zinc-blende GaAs (F-43m, No. 216) by HSE06 → calculated largest gap near EF 1.360 eV, calculated HOMO-LUMO energy gap ΔEHL 1.360 eV [lab value: band gap 1.42 eV (zincblende, 300 K, spectroscopic ellipsometry)]
magnesium cadmium mercury telluride (MgCd6HgTe8) (P1, No. 1), neutral Te vacancy (site 1 of 8), 32-atom simulation cell by r2SCAN → calculated largest gap near EF 1.131 eV, calculated HOMO-LUMO energy gap ΔEHL 1.131 eV
CdZn5S3Se3 (Cm, No. 8) by HSE06 → calculated largest gap near EF 2.533 eV, calculated HOMO-LUMO energy gap ΔEHL 2.533 eV
Al7P2AsSb4 (R3m, No. 160), Sn at the Sb position (site 1 of 4), site fraction 1/16 by r2SCAN (remark: doubtful: the moment doesn't fit the electron count, so bands are partly filled on this k-mesh) → calculated largest gap near EF 0.306 eV, calculated HOMO-LUMO energy gap ΔEHL 0.000 eV
SnGe7 (P-4m2), Al substituting for Sn, 1 in 4 by HSE06 → calculated largest gap near EF 0.338 eV, calculated HOMO-LUMO energy gap ΔEHL 0.000 eV [lab value: SnGe7 (alloy, Fd-3m): band gap 0.49 eV (film, 4 K, photoluminescence peak)]
calcium palladium fluoride (CaPdF5) (C2/c, No. 15) by AM05 (remark: doubtful: a missing or small moment may come from starting with too little spin, or none) → calculated largest gap near EF 3.349 eV, calculated HOMO-LUMO energy gap ΔEHL 0.000 eV
Ge5Si (P-1, No. 2), Al at the Ge position (site 5 of 5), site fraction 1/20 by HSE06 → calculated largest gap near EF 0.600 eV, calculated HOMO-LUMO energy gap ΔEHL 0.000 eV
Bi4Si3O12 (I-43d, No. 220), Ga at the Bi position, site fraction 1/8 by PBEsol → calculated largest gap near EF 2.754 eV, calculated HOMO-LUMO energy gap ΔEHL 2.754 eV [lab value: undoped Bi4Si3O12 (I-43d): optical gap 4.35 eV (single crystal, transmission cut-off wavelength)]
barium bismuth oxide (Ba5Bi2O2) (C2/m, No. 12), Se at the Bi position, site fraction 1/8 by HSE06 → calculated largest gap near EF 0.867 eV, calculated HOMO-LUMO energy gap ΔEHL 0.260 eV, total magnetic moment per cell 1 μB, largest local spin magnetic moment μ_spin 0.033 μB
K2FeGeTe4 (I-42m, No. 121), Sb at the Fe position, site fraction 1/4 by HSE06 (remark: doubtful) → calculated largest gap near EF 0.970 eV
NaCuTiS3 (Pnma), Ni substituting for Cu, 1 in 8 by HSE06 (remark: doubtful: a hybrid seldom loses a moment, so this one has probably kept a false state from its start) → calculated largest gap near EF 0.299 eV, calculated HOMO-LUMO energy gap ΔEHL 0.000 eV, total magnetic moment per cell 0.000 μB, largest local spin magnetic moment μ_spin 0.000 μB
Rb2PoCl6 (I4/m) by MVS → calculated largest gap near EF 4.043 eV, calculated HOMO-LUMO energy gap ΔEHL 4.043 eV
AgTlGeF6 (F-43m, No. 216) by LDA → calculated largest gap near EF 2.785 eV, calculated HOMO-LUMO energy gap ΔEHL 2.785 eV
CsLaTe2 (P63/mmc) by PBE0 → calculated largest gap near EF 2.972 eV, calculated HOMO-LUMO energy gap ΔEHL 2.972 eV
BaMg2As2O8 (R-3, No. 148) by HSE06 → calculated largest gap near EF 5.757 eV, calculated HOMO-LUMO energy gap ΔEHL 5.757 eV
In4Al4PAs7 (R3m), neutral As vacancy (site 5 of 7), 48-atom cell by HSE06 → calculated largest gap near EF 0.369 eV, calculated HOMO-LUMO energy gap ΔEHL 0.000 eV